Task: estimate the DFT-r2SCAN result for γ-CuTi (pressure: 6 GPa).
Answer: resistivity times mean free path, ρλ (in the basal plane) 9.336 10⁻¹⁶ Ω m² and resistivity times mean free path, ρλ (along c) 15.05 10⁻¹⁶ Ω m²

Task: estimate the DFT-PBE result for rhombohedral Al2B6Ta (space group R-3m).
Answer: formation energy -0.22 eV/atom

Q: What does DFT-HSE06 give for monoclinic Ag2CdO4 (space group P2/c)?
A: The calculated least direct gap is 1.88 eV.

Q: What does PW91 give for δ-Al3Ni2 (space group P-3m1) (ε = +3% along [0001], all other strain components zero)?
A: The density of states within about 0.2 eV of the Fermi level is 0.276 states/eV per atom and the uniaxial stress, positive in tension is 7.684 GPa.

Task: estimate the r2SCAN+rVV10 result for cubic SrTiO3 (space group Pm-3m) (+2% uniaxial strain along [110]).
Answer: hole mass (harmonic mean over directions) 1.171 m_e, energy relative to the unstrained cell 4.413 meV/atom and uniaxial stress, positive in tension 5.929 GPa

Q: What does DFT-r2SCAN give for rhombohedral BBe2N5W2 (space group R3m)?
A: The magnetic moment is 0.00 μB/atom.

Task: estimate the PBE+D3(BJ) result for a sheet of In6Te3Se2S (space group Cm) (1 layer).
Answer: cleavage energy 0.31 J/m2

Q: What does r2SCAN+rVV10 give for NaClO2 (space group C2/c)?
A: The calculated band gap is 2.87 eV.

Task: estimate the optB86b-vdW result for tetragonal ClNO2 (space group P-42_1m).
Answer: magnetic moment 0.00 μB/atom

Task: estimate the DFT-PBE result for tetragonal As2Co2La (space group P4/nmm).
Answer: largest atomic moment 0.80 μB, magnetisation 0.10 T, size of the spin polarisation at Fermi level 0.0 % and lead of parallel spins over the best other order 2 meV per magnetic atom
In the lab, As2Co2La (I4/mmm) shows a saturation moment per atom of 0.2 μB (single crystal, 2 K, magnetization against field).

Q: What does PET-MAD-S 1.6+D3(BJ) (machine-learned potential) give for orthorhombic F3LiNa2 (space group Immm)?
A: The bulk modulus is 60 GPa.

Q: What does r2SCAN+rVV10 give for orthorhombic CuLiS3Zr (space group Cmcm)?
A: The formation energy is -1.37 eV/atom.